First-principles data

YOBr (P4/nmm) | an estimate of Ce³⁺'s light (PBEsol ΔSCF and a learned potential's force constants) | Ce(III) luminescence Stokes shift (est.): 0.36 eV | estimated FWHM of each of the two Ce³⁺ emission bands at room temperature: 232 meV
Li$_{3}$SrAlS$_{4}$ (P2$_{1}$/m) | an estimate of Ce³⁺'s light (PBEsol ΔSCF and a learned potential's force constants) | Ce(III) luminescence Stokes shift (est.): 0.22 eV | estimated FWHM of each of the two Ce³⁺ emission bands at room temperature: 185 meV